## NaAsS2 (P21/c)
optB88-vdW results
unit cell dimension a: 5.762 Å
b: 11.479 Å
unit-cell edge length c: 5.624 Å
lattice angle β: 89.93 degrees

## CuPS3 (P42/mnm)
r2SCAN meta-GGA results
unit cell dimension a: 5.318 Å
unit-cell edge length c: 14.90 Å
theoretical density: 3.005 g/cc
mean nearest-neighbor separation: 2.094 Å
shortest center-to-vertex distance in the S coordination polyhedron: 2.022 Å
longest S bond length in the first coordination shell: 2.284 Å
measured: a = 5.256, c = 15.066 Å (X-ray diffraction)

## monoclinic BiLaO$_2$Se (#11), uniaxially strained by -3% along [001]
r2SCAN meta-GGA results
unit cell dimension a: 6.876 Å
b: 4.152 Å
unit-cell edge length c: 7.643 Å
theoretical density: 7.252 g/cc
mean nearest-neighbor separation: 2.452 Å
shortest center-to-vertex distance in the La coordination polyhedron: 2.370 Å

## 2H-MoTe$_2$ (#194), uniaxially strained by -0.5% along [0001]
r²SCAN+rVV10 results
unit cell dimension a: 3.548 Å
unit-cell edge length c: 14.13 Å
theoretical density: 7.570 g/cc
mean nearest-neighbor separation: 2.724 Å
shortest center-to-vertex distance in the Te coordination polyhedron: 2.724 Å
longest Te bond length in the first coordination shell: 2.724 Å
measured: unstrained MoTe2 (P63/mmc): density = 7.7 g/cm³; unstrained MoTe2 (hexagonal, P63/mmc): a = 3.52, c = 13.97 Å